Reported measurements

In the laboratory, AgH6C6O4Cl (Cmcm, Z = 4, 158 K, diffraction) shows a volume of the conventional unit cell of 751.4 Å³.
According to lab measurements, YVO4 (zircon type, I41/amd, Z = 4) has a volume of the conventional unit cell of 319.2 Å³.
In the laboratory, Mo5Si3 (Mn5Si3 type, P63/mcm, Z = 2, stabilised with traces of carbon) shows a volume of the conventional unit cell of 228.5 Å³.
According to lab measurements, CuSnRh2 (Fm-3m, 16 atoms per cell, diffraction) has a volume of the conventional unit cell of 232.2 Å³.
According to lab measurements, SnO2 (tetragonal, P42/mnm, 6 atoms per cell, powder, XRD Rietveld refinement) has a volume of the conventional unit cell of 71.71 Å³.
According to lab measurements, LaAl20V2 (Fd-3m, Z = 8, 293 K, diffraction) has a volume of the conventional unit cell of 3127 Å³.
In the laboratory, Na4P2H4CO9 (P-4, 40 atoms per cell, diffraction) shows a volume of the conventional unit cell of 466.1 Å³.
According to lab measurements, YCuS2 (Pnma, 16 atoms per cell, X-ray diffraction) has a volume of the conventional unit cell of 336.9 Å³.
According to lab measurements, W2B (C16, I4/mcm, Z = 4) has a volume of the conventional unit cell of 147.4 Å³.
In the laboratory, Na2Mg(CO3)2 (R-3, hexagonal axes, Z = 3, 298 K, synchrotron powder XRD) shows a volume of the conventional unit cell of 346.1 Å³.
According to lab measurements, Er2Mn2O7 (Fd-3m, 88 atoms per cell, powder) has a volume of the conventional unit cell of 961.2 Å³.
According to lab measurements, Cu2SO5 (C2/m, 32 atoms per cell, diffraction) has a volume of the conventional unit cell of 382.1 Å³.
In the laboratory, K5In3F14 (P4/mnc, Z = 2, 113 K, diffraction) shows a volume of the conventional unit cell of 743.5 Å³.
According to lab measurements, Y (hcp, P63/mmc, 2 atoms per cell) has a volume of the conventional unit cell of 65.96 Å³.
In the laboratory, PH3O4 (P212121, Z = 8, 293 K, diffraction) shows a volume of the conventional unit cell of 563.2 Å³.
According to lab measurements, CsU2P3O12 (P21/c, Z = 4, 100 K, diffraction) has a volume of the conventional unit cell of 1197 Å³.
According to lab measurements, N2H10ZnC4O10 (C2/c, Z = 4, 293 K, diffraction) has a volume of the conventional unit cell of 961.7 Å³.
In the laboratory, In2Bi (C32, P6/mmm, Z = 1, disordered) shows a volume of the conventional unit cell of 86.19 Å³.
In the laboratory, C5H10O5N2 (C2/c, Z = 4, 150 K, diffraction) shows a volume of the conventional unit cell of 782.9 Å³.
According to lab measurements, B (α-tetragonal, P42/nnm, 50 atoms per cell) has a volume of the conventional unit cell of 387.4 Å³.
According to lab measurements, Ti3Sb (Pm-3n, Z = 2, single crystal, 300 K, single-crystal X-ray diffraction) has a volume of the conventional unit cell of 141.6 Å³.
According to lab measurements, TmMg (Pm-3m, 2 atoms per cell, diffraction) has a volume of the conventional unit cell of 52.69 Å³.
According to lab measurements, Ag6GeSO8 (I41/amd, 64 atoms per cell, diffraction) has a volume of the conventional unit cell of 923.2 Å³.
In the laboratory, TiGa3 (I4/mmm, Z = 2, diffraction) shows a volume of the conventional unit cell of 125.3 Å³.
According to lab measurements, CdSb6S8I4 (P-1, 19 atoms per cell, diffraction) has a volume of the conventional unit cell of 539.5 Å³.
According to lab measurements, Sm2Au5F21 (P41212, Z = 4, diffraction) has a volume of the conventional unit cell of 1736 Å³.
According to lab measurements, YbSiPt2 (Pnma, Z = 4, 298 K, diffraction) has a volume of the conventional unit cell of 268.8 Å³.
According to lab measurements, PbTe (rocksalt, Fm-3m, Z = 4, 300 K) has a volume of the conventional unit cell of 270.6 Å³.
In the laboratory, Y2In (Pnma, 12 atoms per cell, powder, 200 K) shows a volume of the conventional unit cell of 338 Å³.
In the laboratory, B (R-3m, hexagonal axes, 315 atoms per cell, 297 K, diffraction) shows a volume of the conventional unit cell of 2469 Å³.
In the laboratory, As (R-3m, hexagonal axes, 6 atoms per cell, x-ray analysis) shows a volume of the conventional unit cell of 129.1 Å³.
According to lab measurements, CaIrO3 (Cmcm, Z = 4, 293 K, diffraction) has a volume of the conventional unit cell of 226.3 Å³.